| Crystal | Symmetry | Case | Functional | Result | experiment |
|---|---|---|---|---|---|
| body-centered cubic vanadium | - | +1% isotropic strain within the (001) plane | PBE | V/N 13.6 Å3/atom | unstrained V (Im-3m): volume = 13.83 Å³/atom (diffraction) |
| monoclinic samarium vanadate | #14 | - | r²SCAN | shear modulus μ 47.7 GPa; E-modulus 126 GPa | - |
| tetragonal Mg₃Pd₄Pt₂Cu₃ | #115 | - | r²SCAN | bulk elastic modulus 147 GPa | - |
| YAlSi | P-6m2 | - | PBEsol | ρel-ph (T = 300 K, lowest-resistivity direction) 22.82 μΩ cm; ratio of the resistivity along the least conductive direction to that along the most conductive 1.16; Ziman resistivity ρe-ph at T = 77 K 3.15 μΩ cm; temperature coefficient of the phonon-limited resistivity at room temperature 0.39 % per K; electron momentum relaxation time at room temperature (Drude model) 43.4 fs; DFT-PBEsol intraband plasma frequency 2.17 eV | - |
| orthorhombic Si₄CGe₃ | #38 | uniaxial [100] strain of -1.5% | GFN1-xTB (tight binding) | V/N 19.5 Å3/atom | - |
| tetragonal LaPt₂Si | #141 | - | r²SCAN | ρ_calc 11.58 g/cm3; E_hull (compound itself excluded from the hull) -30 meV/atom; energy of cohesion 6.22 eV atom⁻¹; density of states at the Fermi level 0.53 per eV per atom | - |
| monoclinic Cs₂MgH₄ | #12 | - | r2SCAN+rVV10 | total magnetic moment per atom 0.00 μ_B/atom | - |
| hexagonal AcAuHg | #187 | - | PBE | ρ_calc 12.40 g/cm3; E_hull (compound itself excluded from the hull) -7 meV/atom; energy of cohesion 2.98 eV atom⁻¹; density of states at the Fermi level 0.58 per eV per atom | - |
| tetragonal YbCu₂Si₂ | #139 | - | r²SCAN | r2SCAN electron-phonon resistivity at room temperature in the lowest-resistivity direction 7.30 μΩ cm; resistivity anisotropy ρ_max/ρ_min (r2SCAN) 1.24; ρph(77 K) from Ziman's formula with r2SCAN 1.16 μΩ cm; temperature coefficient of the phonon-limited resistivity at room temperature in r2SCAN 0.385 % per K; Drude mean free time of electrons at room temperature from the r2SCAN functional 26.1 fs; r2SCAN plasma frequency 4.73 eV | - |
| hexagonal KSnSb | #186 | - | r²SCAN | formation enthalpy -0.44 eV atom⁻¹ | - |
| rhombohedral ScInN₂ | #160 | pressurized to 2.5 GPa | PET-MAD-S 1.6 (machine-learned potential) | V/N 14.8 Å3/atom | - |
| tetragonal LaIrSi₃ | #107 | +2% equibiaxial strain in (001), other strain components zero | PBEsol | intrinsic resistivity at 300 K 29.3 μΩ cm | - |
| orthorhombic HfTiC | #65 | - | PET-MAD-S 1.6 (machine-learned potential) | frequency of the lowest Γ-point optical mode (negative values denote imaginary frequencies) 46.66 1/cm | - |
| ZrNb2MoN4 | P-6m2 | - | PBEsol with the coupling to phonons | linear specific heat coefficient 8.93 mJ/(mol K²) | - |
| monoclinic ZrBrCl | #12 | - | HSE06 | calculated energy band gap 1.10 eV | - |
| EuIrAgH6 | F-43m | - | r²SCAN | V/N 10.4 Å3/atom | - |